r²SCAN+U gives BaCr4Sb2O12 [I4/m] an electron density-of-states effective mass of 5.7 m_e, an effective density of states in the conduction band at room temperature of 3.4e+20 cm^-3, an energy of the next same-spin conduction band above the lowest conduction band of 0.00 eV, a hole effective mass mp* of 11 m_e, a mh* (DOS) of 12 m_e and a 300 K effective density of valence-band states NV of 1.1e+21 cm^-3.
r²SCAN gives CaY2Zn9 [R-3m] a shear modulus of elasticity of 41.1 GPa, a Young's modulus (Y) of 104 GPa, a Poisson ratio of 0.27, a density ρ of 6.20 g cm⁻³, an inverse volume compressibility of 74.1 GPa and a Ranganathan–Ostoja-Starzewski anisotropy index of 0.05.
r²SCAN predicts that ThIr2Ge2 [P4/nmm] has a bare plasma frequency ωpl of 3.48 eV, a root-mean-square Fermi velocity of 3.83 ×10⁵ m/s, a bulk resistivity × electron mean free path of 17.1 ×10⁻¹⁶ Ω m², an ωp,min of 1.78 eV, a ħω_p (max) of 4.07 eV and a resistivity–mean free path product along the best axis of 13.0 ×10⁻¹⁶ Ω m².
r²SCAN gives Mn3RhPt12 [P4/mmm] a n(Mn 3d) per atom summed over filled states of 5.5, an occupied Mn 3d band centre relative to EF of -2.88 eV, a n(Rh 4d) per atom summed over filled states of 8.2, an occupied Rh 4d band centre relative to EF of -2.67 eV, a n(Pt 5d) per atom summed over filled states of 9.0 and an occupied Pt 5d band centre relative to EF of -3.50 eV.
r²SCAN predicts that Ca2MgAsP [Cmc21] (remark: signs depend on the cell's orientation) has an electronic part of the linear electro-optic coefficient r23 of 0.54 pm/V, an electronic part of the linear electro-optic coefficient r42 of 0.54 pm/V, an electronic part of the linear electro-optic coefficient r33 of 0.05 pm/V, an electronic part of the linear electro-optic coefficient r13 of -0.19 pm/V and an electronic part of the linear electro-optic coefficient r51 of -0.19 pm/V.
r²SCAN gives Cl substituting for S (4-fold site) in BaCo2S3 [Cmcm] (1 in 12) a highest spin magnetic moment among all atomic sites of 2.046 μ_B.
r²SCAN+rVV10 predicts that Rb2AgI3 [Pnma] has an average net Bader charge per Rb atom of 0.83 e, an average net Bader charge per Ag atom of 0.30 e and an average net Bader charge per I atom of -0.65 e.
GGA-PBEsol predicts that chalcostibite copper antimony disulfide (uniaxial ε_[100] = +3.6%, ε⊥ = 0) has a wavenumber of the lowest-lying optical phonon at the Brillouin zone centre (negative if imaginary) of 34.22 cm^-1.
r²SCAN gives Ti4AuC2Bi [P-6m2] an E_f of -0.64 eV atom⁻¹.
HSE gives a neutral Ni-on-Ru antisite defect in WRuNi2 [P4/mmm] (32-atom cell, μi = μi(pure element)) (remark: doubtful: it includes the strain energy of another functional's geometry) a defect formation enthalpy ΔHf of 0.93 eV.
MEAM (force field) predicts that Nb2Fe [I4/mcm] has an elastic stiffness constant C44 of 49.94 GPa, an isotropic Poisson ratio (VRH) of 0.378, a polycrystalline longitudinal elastic wave velocity vl of 5.247 km s⁻¹, a S-wave velocity of the polycrystalline material of 2.326 km s⁻¹ and a θD from the mean sound velocity of 310.8 K.
LDA predicts that Ba3Se2Te [P-3m1] (remark: without LO-TO splitting) has a highest optical phonon frequency at Γ of 151 cm^-1.
r²SCAN+rVV10 gives SrTeBr6 [C2/m] a Vzz(Sr) of -4.44 ×10²¹ V/m², an electric field gradient asymmetry η at the strontium nucleus of 0.52, a magnitude of e²qQ/h at the Sr site of 32.8 MHz, a position of the highest-frequency peak in the strontium NQR spectrum of 5.34 MHz, a Vzz(Te) of 6.87 ×10²¹ V/m² and an electric field gradient asymmetry η at the tellurium nucleus of 0.01.
HSE predicts that a substitutional F impurity at the O site in sodium metaphosphate [P-1] (2i Wyckoff site with reduced coordinates (0.13, 0.73, 0.51)) has an E(1-/1+) - E_VBM of 4.51 eV and an E_CBM - E(1-/1+) of 2.70 eV.
HSE06+BSE gives indium tantalate [Cmmm] (shear strain of +3% between the [010] and [100] directions) a lowest direct exciton binding energy of 0.610 eV and an index of refraction n at a wavelength of 589 nm accounting for electron-hole attraction of 2.207.
r²SCAN gives AgAl7 [C2/m] (on the lattice of CuAl7) an EPC constant λ of 0.364 and a mean free path of electrons at room temperature of 16.64 nm.
r²SCAN with HSE06 band edges predicts that Cd vacancy in CdZnS2 [Pmc21] (remark: further charges may be stable) has an E(2-/1-) - E_VBM of 1.16 eV and an E_CBM - E(2-/1-) of 1.46 eV.
GGA-PBEsol gives Ti3Ni2Zn [P4/mmm] an E_f of -0.30 eV atom⁻¹.
HSE predicts that orthorhombic cadmium diphosphide has a computed bandgap of 2.11 eV. Experimentally, CdP2 (P43212) has a band gap of 2.02 eV (single crystal, 293 K).
time-dependent r²SCAN gives K13Sr6O6 [P4/mmm] an energy of the dominant peak in the electron energy-loss spectrum from time-dependent DFT of 2.8 eV.
r²SCAN+rVV10 predicts that Ba2CaIr [Immm] has a Ba 5d projected DOS at the Fermi level (states/eV per Ba atom) of 0.54, a Ca 3d projected DOS at the Fermi level (states/eV per Ca atom) of 0.23 and an Ir 5d projected DOS at the Fermi level (states/eV per Ir atom) of 0.095.
r²SCAN predicts that CaZnPF [P4/nmm] (at 600 K) has a cubic anharmonicity of the forces at classical thermal amplitudes as a percentage of the harmonic term of 30, a % of heat-carrying phonon scattering from 4ph processes of 16 and a percentage contribution of tunneling to thermal conductivity of 13.
HSE06+BSE predicts that PtN2O2 [R-3m] has an EX (lowest bright state) of 3.242 eV and an index of refraction n at a wavelength of 589 nm accounting for electron-hole attraction of 2.420.
r²SCAN+rVV10 predicts that orthorhombic SiS2(110) covered by tetragonal ZnCN2(100) has a separation work of 0.17 J m⁻² and a shortest distance across the interface of 2.63 angstrom.